Simulation summary

Formula; Symmetry; Method; Bulk elastic modulus [GPa]; measured
Rh₄CuAl₅; #123; SOGGA11; 168; -
CaP₂; #14; r2SCAN; 36; -
Zr₄CoZn₃; #123; r2SCAN; 118; -
SrSiO₃; #221; AFQMC; 232; bulk modulus 211 GPa (diamond-anvil cell P-V data)